Computed values

Formula & Space group & System & Functional & Remark & Result & observed \\
\hline
Y3PtAl3Si2 & P-62m & - & r2SCAN meta-GGA & - & DOS(E$_{F}$) (with SOC) 0.40 per eV per atom; atomization energy per atom with SOC 5.10 eV atom⁻¹ & - \\
orthorhombic Y$_{2}$Se$_{3}$ (yttrium selenide) & Fddd & interstitial lithium (Li$_{\mathrm{i}}$), Δμ at the growth limit of lowest defect ΔH$_{f}$ & r2SCAN+rVV10 with HSE06 band edges & - & defect formation energy ΔH$_{D}$,q (q = +1, E$_{F}$ = E$_{V}$) -2.08 eV; defect formation energy ΔH$_{D}$,q (q = 0, E$_{F}$ = E$_{V}$) -0.04 eV & - \\
tetragonal ScRh$_{5}$Sb (scandium rhodium antimonide) & P4/mmm & - & PET-MAD-S 1.6 (machine-learned potential) & without LO-TO splitting & maximum zone-center phonon frequency (no LO-TO splitting) 248 cm^-1 & - \\
tetragonal intermetallic Ag$_{2}$CuIn & P4/mmm & - & PET-OMat-S (machine-learned potential) & without LO-TO splitting & maximum zone-center phonon frequency (no LO-TO splitting) 158 cm^-1 & - \\
orthorhombic SrSc$_{2}$S$_{4}$ (strontium scandium sulfide) & Pnma & holes in the valence band & r2SCAN + spin-orbit coupling & - & thermopower at 900 K for a doping level of 1e+18 cm⁻³ 670 μV/K; thermopower at 900 K for a doping level of 1e+19 cm⁻³ 472 μV/K; thermopower at 900 K for a doping level of 1e+20 cm⁻³ 281 μV/K; thermopower at 900 K for a doping level of 1e+21 cm⁻³ 126 μV/K & - \\
tetragonal intermetallic Mg$_{3}$Nb$_{15}$Sn$_{2}$ & P$\bar{4}$m2 & (112)-oriented surface & r2SCAN meta-GGA & - & surface energy 2.0 J/m2 & - \\
Ti2PdPt & P4/mmm & - & r2SCAN meta-GGA & - & principal EFG component V$_{zz}$ at the Ti site -0.69 ×10²¹ V/m²; EFG asymmetry parameter η at the Ti site 0.36; magnitude of the Ti quadrupole coupling constant 4.11 MHz; position of the highest-frequency peak in the titanium NQR spectrum 0.870 MHz; principal EFG component V$_{zz}$ at the Pd site -0.63 ×10²¹ V/m²; EFG asymmetry parameter η at the Pd site 0.00 & - \\
tetragonal Ag$_{2}$HgSnS$_{4}$ (silver mercury tin sulfide) & I$\bar{4}$2m & -1% uniaxial deformation along [001] & r2SCAN meta-GGA & - & calculated E$_{gap}$ 0.3 eV & unstrained Ag2HgSnS4 (orthorhombic): band gap = 1.45 eV (77 K) \\
monoclinic C$_{11}$H$_{13}$CuNO$_{6}$ & P2$_{1}$ & - & r2SCAN+rVV10 & - & effective density of states in the valence band at 300 K 9.6e+20 cm⁻³; energy separation to the next valence band of the same spin 0.00 eV; separation of the valence-band edges of the two spin channels 0.01 eV & - \\
hexagonal La2O2S & P-3m1 & holes & r2SCAN + spin-orbit coupling & - & maximum PF/τ at 300 K 10 ×10¹⁰ W/(m K² s); maximum PF/τ at 600 K 25 ×10¹⁰ W/(m K² s); maximum PF/τ at 900 K 40 ×10¹⁰ W/(m K² s) & - \\
tetragonal intermetallic Ca$_{2}$AuAl$_{7}$ & P4mm & - & DFT (PBEsol) & - & lowest optical-branch frequency at the BZ center (negative for an imaginary mode) 74.70 cm^-1; phonon-limited in-plane resistivity ρ$_{ab}$ at 300 K 10.21 μΩ·cm; c-axis resistivity due to electron-phonon scattering at 300 K 106.5 μΩ·cm; λ 0.227; electron mean free path at 300 K 16.56 nm & - \\
Rb2TiHF7 & P21/m & - & r2SCAN meta-GGA & - & calculated E$_{g}$ (direct) 5.56 eV & - \\
cubic intermetallic HfCo$_{4}$Sn & F$\bar{4}$3m & - & r2SCAN meta-GGA & - & absorptive part of the interband relative permittivity at 0.5 eV 35; absorptive part of the interband relative permittivity at 0.75 eV 35; absorptive part of the interband relative permittivity at 1 eV 51; absorptive part of the interband relative permittivity at 1.25 eV 43; absorptive part of the interband relative permittivity at 1.5 eV 41; absorptive part of the interband relative permittivity at 2 eV 33 & - \\
PdGe32Si31 & P-43m & - & r2SCAN meta-GGA & - & volume 21 A^3/atom & - \\
Nb2V2Pt & P2/m & 1 + 1 superlattice & r2SCAN meta-GGA & - & electronic DOS in a window of about ±0.4 eV centered on the Fermi energy 1.087 states/eV per atom & - \\
orthorhombic intermetallic Sc$_{2}$WRu$_{3}$ & Cmmm & - & r2SCAN meta-GGA & - & bulk modulus K 194 GPa & - \\
CuAl (11$\bar{2}$) [C2/m]/hafnium oxide (100) [P4$_{2}$/nmc] stack & - & - & r2SCAN+rVV10 & this method failed a lab check: work of separation & ideal work of separation 1.56 J/m2 & - \\
TaCo2Ga & Fm-3m & -3.6% biaxial strain in the (001) plane & HSE06 hybrid DFT & without LO-TO splitting & maximum zone-center phonon frequency (no LO-TO splitting) 264 cm^-1 & - \\
monoclinic Y$_{4}$Te$_{2}$SeS$_{4}$ & C2/m & holes in the valence band & HSE06 + spin-orbit coupling & - & maximum PF/τ at 300 K 10 ×10¹⁰ W/(m K² s); maximum PF/τ at 600 K 13 ×10¹⁰ W/(m K² s); maximum PF/τ at 900 K 12 ×10¹⁰ W/(m K² s) & - \\
tetragonal CeSi$_{2}$ (cerium silicide) & I4$_{1}$/amd & - & r2SCAN meta-GGA & - & bulk modulus K 80 GPa & - \\
rhombohedral intermetallic Mn$_{2}$Fe$_{3}$Co$_{3}$ & R$\bar{3}$m & - & DFT (PBEsol) & doubtful & volume 10 A^3/atom & - \\
rhombohedral ZnScTe (zinc scandium telluride) & R$\bar{3}$m & - & r2SCAN+rVV10 & - & principal EFG component V$_{zz}$ at the Zn site 8.86 ×10²¹ V/m²; EFG asymmetry parameter η at the Zn site 0.00; magnitude of the Zn quadrupole coupling constant 26.1 MHz; position of the highest-frequency peak in the zinc NQR spectrum 7.84 MHz; principal EFG component V$_{zz}$ at the Sc site -1.71 ×10²¹ V/m²; EFG asymmetry parameter η at the Sc site 0.00 & - \\
monoclinic Ba$_{2}$Cu$_{2}$S$_{3}$ (barium copper sulfide) & C2/m & - & HSE06 hybrid DFT & - & calculated E$_{g}$ (direct) 1.98 eV; calculated band gap including spin-orbit coupling 1.49 eV & - \\
cubic InAl$_{3}$P$_{4}$ (indium aluminum phosphide) & P$\bar{4}$3m & - & r2SCAN meta-GGA & - & implicit (volume expansion) part of the temperature derivative of the energy gap at 300 K 0.01 meV/K; thermal-expansion term of the zero-point band-gap renormalisation 6 meV; ΔE$_{g}$(300 K) from thermal expansion (incl. zero-point) 7 meV & - \\
monoclinic KNaCoBr$_{4}$ (potassium sodium cobalt bromide) & P2$_{1}$/m & - & r2SCAN+U+rVV10 & - & electron band mass 40.00 m_0 & - \\
C49 HfSi$_{2}$ & - & - & OFR2 & - & volume 16 A^3/atom & volume = 16.23 Å³/atom (diffraction) \\
Ba2GeS4 & Pnma & Fe on Ge's site & r2SCAN+rVV10 with HSE06 band edges & The perfect crystal gains by a distortion that a defect or a carrier set off in another calculation, so it is probably unstable at 0 K, and these numbers are for the undistorted form & double donor level (+/2+) above E$_{v}$ 0.24 eV; double donor level (+/2+) below E$_{c}$ 3.12 eV; donor level (0/+) above E$_{v}$ 0.70 eV; donor level (0/+) below E$_{c}$ 2.67 eV; acceptor level (-/0) above E$_{v}$ 1.19 eV; acceptor level (-/0) below E$_{c}$ 2.17 eV & - \\
K2NaScF6 & I4/m & - & r2SCAN shifted to the HSE06 gap & - & direct optical absorption onset E$_{onset}$ at 1 μm⁻¹ 9.40 eV; calculated E$_{onset}$ − E$_{g}$ 0.07 eV; direct optical absorption onset E$_{onset}$ at 10 μm⁻¹ 9.55 eV; optical absorption coefficient for vertical transitions at a wavelength of 589 nm 0.00 per μm; ideal PCE at 0.5 μm absorber thickness (direct transitions only) 0.0 % & - \\
Li2CaGeBr6 & C2/c & - & r2SCAN+rVV10 & - & distance to the convex hull 28 meV atom⁻¹; cohesive energy 3.37 eV atom⁻¹; calculated density 3.52 g/cm³ & - \\
rhombohedral LiReO$_{3}$ (lithium rhenium oxide) & R3c & - & r2SCAN meta-GGA & - & rhenium 5d density of states at the Fermi energy per eV per rhenium atom 1.34; oxygen 2p density of states at the Fermi energy per eV per oxygen atom 0.23 & - \\
SnTeS4 & P2/m & - & r2SCAN+rVV10 shifted to the HSE06 gap & - & n at 589 nm along the indicatrix axis 25° from the crystallographic c axis 3.67; principal refractive index at 589 nm (25° from a) 3.94; refractive index for 589 nm light polarised parallel to the b-axis 4.87 & - \\
BiGaO3 & Pmc21 & - & r2SCAN meta-GGA & signs depend on the cell's orientation & bare electronic contribution to r$_{51}$ 0.03 pm/V; bare electronic contribution to r$_{33}$ 1.17 pm/V; bare electronic contribution to r$_{42}$ 0.63 pm/V; bare electronic contribution to r$_{23}$ 0.62 pm/V; bare electronic contribution to r$_{13}$ 0.03 pm/V & - \\